DFT results

According to PBEsol+DMFT, KRuO₃ [R3̄] (+1.5% equibiaxial strain in (0001)) has an electronic heat capacity coefficient γ of 6.585 mJ/(mol K²).

At the PBEsol+DMFT level, Ti₃CoZn₂ [P4/mmm] shows an electronic heat capacity coefficient γ of 11.718 mJ/(mol K²).

At the r2SCAN+rVV10 level, Al2Se3 [Imm2] shows an isochoric heat capacity (50 K) of 36.0 J/(mol K), an isochoric heat capacity (100 K) of 67.0 J/(mol K), an isochoric heat capacity (200 K) of 99.5 J/(mol K), an isochoric heat capacity (298 K) of 111.5 J/(mol K), an isochoric heat capacity (600 K) of 121.0 J/(mol K) and an isochoric heat capacity (1000 K) of 123.5 J/(mol K). As measured, Al2Se3 (monoclinic, Cc) has a heat capacity of 118 J/(mol K) (298.15 K).

At the r2SCAN+rVV10 level, amorphous Zr54La38Ba8 oxide (remark: a learned potential made the glass) shows a vibrational entropy at 300 K of 2.72 k_B per atom and a zero-point energy of 58.9 meV/atom.

According to r2SCAN, CePr3Pm2N6 [C2/m] has an energy above hull of 0.0 meV/atom, a states at Fermi level of 0.23 per eV per atom, an unenhanced Sommerfeld coefficient of 6.5 mJ/(mol K²) and a density of 7.65 g/cm³.

At the r2SCAN+rVV10, harmonic level, PbPtTe [P2₁3] shows a top of the phonon spectrum by r2SCAN of 166 cm⁻¹, a vibrational entropy at 298 K by r2SCAN of 128.1 J/(mol K), a most imaginary phonon (negative, or 0 if there is none) by r2SCAN of 0 cm⁻¹, a root-mean-square displacement of Te along one axis at 0 K by r2SCAN of 0.0341 Å, a mean frequency of Te's vibrations by r2SCAN of 132 cm⁻¹ and a mean force constant of Te by r2SCAN of 141 N/m.

According to PBEsol, harmonic, at constant volume, Pa₃Te [Pm3̄m] (at: R) has a harmonic heat capacity at 298 K by PBEsol of 97.2 J/(mol K).

According to r2SCAN, quasi-harmonic to first order, at constant pressure, with the electrons' part, if any, Na₅Nd₄Si₄O₁₆F [I4̄] has a heat capacity at constant pressure at 300 K by r2SCAN of 573 J/(mol K).

According to r2SCAN, Ta₈Pt [Fmmm] has an energy above hull of 60 meV/atom, a cohesive energy of 7.87 eV/atom, a states at Fermi level of 0.82 per eV per atom, an unenhanced Sommerfeld coefficient of 17.46 mJ/(mol K²), a density of 17.24 g/cm³ and a formation energy with spin-orbit coupling of -0.177 eV/atom.

According to r2SCAN+rVV10, Cs₂ThCl₆ [P3̄m1] has a vibrational entropy (50 K) of 91.8 J/(mol K), a vibrational entropy (100 K) of 195.3 J/(mol K), a vibrational entropy (200 K) of 328.5 J/(mol K), a vibrational entropy (298 K) of 413.1 J/(mol K), a vibrational entropy (600 K) of 567.0 J/(mol K) and a vibrational entropy (1000 K) of 680.4 J/(mol K).

According to r2SCAN, TiPd₂Pt₉ [P4/mmm] has an energy above hull of 17 meV/atom, a cohesive energy of 5.69 eV/atom, a states at Fermi level of 1.13 per eV per atom, an unenhanced Sommerfeld coefficient of 32.0 mJ/(mol K²), a density of 18.45 g/cm³ and a formation energy with spin-orbit coupling of -0.348 eV/atom.

At the r2SCAN level, HfNbAl₄ [F4̄3m] shows an energy above hull of 54 meV/atom, a cohesive energy of 4.96 eV/atom, a states at Fermi level of 0.33 per eV per atom, an unenhanced Sommerfeld coefficient of 4.62 mJ/(mol K²), a density of 6.40 g/cm³ and a formation energy with spin-orbit coupling of -0.436 eV/atom.

At the a learned potential, harmonic, at constant volume, without any electrons' part, on a structure that the potential relaxed and DFT didn't level, K₂Na₂SrFe₃P₄O₁₆ [P2₁/c] shows a harmonic heat capacity at 298 K by a learned potential of 493 J/(mol K).

According to r2SCAN, Mn2Ni5As3 [Cmc21] has an energy above hull of 62 meV/atom, a cohesive energy of 4.11 eV/atom, a states at Fermi level of 0.52 per eV per atom, an unenhanced Sommerfeld coefficient of 12.3 mJ/(mol K²) and a density of 8.05 g/cm³.

At the r2SCAN level, Fe₃₉Co₃₃B₂₈ metallic glass (at.%) (remark: a learned potential made the glass) shows a vibrational entropy at 300 K of 2.75 k_B per atom and a zero-point energy of 54.2 meV/atom.

According to PET-OMAD-S (machine-learned potential), Ag2CO3 [P21/m] (at 4 GPa) has a lowest optical phonon at the zone centre (negative if imaginary) of 25.64 cm⁻¹, a mean linear thermal expansion coefficient at 300 K of 18.66 10⁻⁶/K, a mean Grüneisen parameter at 300 K of 1.832, a heat capacity at constant pressure at 300 K of 109.14 J/(mol K) and an entropy at 298.15 K of 148.86 J/(mol K). In the lab, Ag2CO3 (P21/m) at ambient pressure shows a heat capacity of 112.3 J/(mol K) (298.15 K, evaluated compilation) and a standard entropy of 167 J/(mol K) (298.15 K, evaluated compilation).